Rh's ionization potential is 720 kJ/mol. The measured ionization potential of Pd is 804 kJ/mol.